First-principles data

compound  symmetry  case  measured  functional  remark  theoretical VBM–CBM gap [eV]
Al1 Na1 Se4 Zn2  Fmm2, #42  -  -  HSE06  -  2.73
Fe3(O2)4(PO4)2  P-1  -  -  HSE06  -  2.39
K2SrF4  Pbam  -  -  HSE06  -  8.09
Al4 Ga1 Zn3  R$\bar{3}$m, #166  +1.2% shear strain between [1-100] and [11-20]  -  LDA  -  0.00
Ba1 Ge1 Hg1  P6$_3$/mmc, #194  on the lattice of BaHgSn  -  r²SCAN  -  0.00
Cr1 In1 O6 Ta1  P4$_2$nm, #102  -  -  HSE06  -  1.82
In1 S4 Sb1  I$\bar{4}$, #82  -  -  DD-r²SCANH  -  3.39
Cl1 Sb1 Se1  C2, #5  -  -  HSE06+D3(BJ)  -  0.74
EuMg5Bi2Sb2  P-3m1  -  -  HSE06  -  0.50
VO(SeO$_3$) (vanadyl selenite)  P2$_1$/c, #14  -  -  HSE06  -  3.80
ZnTe (zinc telluride)  P6$_4$22, #181  -2.4% uniaxial strain along [1-100], other dimensions held  unstrained ZnTe (cubic, F-43m): band gap = 2.26 eV (300 K)  evGW0@r²SCAN  -  1.52
Ge2 Hg1 Mg1 P4  I$\bar{4}$, #82  -  -  HSE06  -  1.89
B1 Fe2 Ta1  Cmcm, #63  -  -  HSE06  -  0.00
C6 Co1 Cs2 Li1 N6  Fm$\bar{3}$m, #225  -  -  HSE06  -  6.77
AlB2O4(OH)  P21/c  -  -  HSE06  -  8.28
Sr$_2$MgMoO$_6$ (strontium magnesium molybdenum oxide)  C2/m, #12  -  Sr2MgMoO6 (I4/m): band gap = 2.7 eV (powder, diffuse reflectance)  HSE06  -  3.54
Ag2 Ba1 Ca1 F2 Te2  P4mm, #99  on the lattice of BaSrAg2Te2F2  -  WC  -  1.09
Cu1 K1 S4 Sc2  Cmcm, #63  -  -  HSE06  -  1.66
La3 O7 V2  I4/mmm, #139  -  -  mBEEF  not the ground state  0.00
Ni9 Si2 Sn1  P4/mmm, #123  -  -  r²SCAN  -  0.00
N6 Sc3 Ta1 Zr2  C2/m, #12  -  -  HSE06  -  0.00
Al3 Co4 Ge1  Pmmm, #47  -  -  r²SCAN  -  0.00
TlRu(HF2)F4  P1  -  -  r²SCAN  -  0.88
orthorhombic tridymite (SiO2)  C2221  -3% uniaxial strain along [001]  unstrained SiO2 (phase not stated): band gap = 9.0 eV (indirect)  PBEsol0  -  8.23
O6 Ru1 Sr1 Te1  P312, #149  -0.8% uniaxial strain along [0001]  -  PBEsol+DMFT  -  0.47
ZnAl3ON3  P3m1  -  -  r²SCAN  -  3.56
AlN  Fm-3m  -1.5% biaxial strain in the (111) plane  unstrained AlN (phase not stated): band gap = 6.2 eV (extrapolated to 0 K, Varshni fit)  N12  -  4.96
rock-salt MgS  Fm-3m  -  -  DD-RSH-CAM  -  4.45
Co5 Ga2 Ti1  I4/mmm, #139  -  -  r²SCAN  -  0.00
Be1 P2 Zn1  Pca2$_1$, #29  -  -  r²SCAN  -  1.05
Cl1 N3 Nd6 S4  Pnma, #62  -  -  HSE06  4f levels left out  1.97
Si3N4  C2/m  -  Si3N4 (amorphous): band gap = 5.0 eV (stoichiometric)  HSE06  -  4.62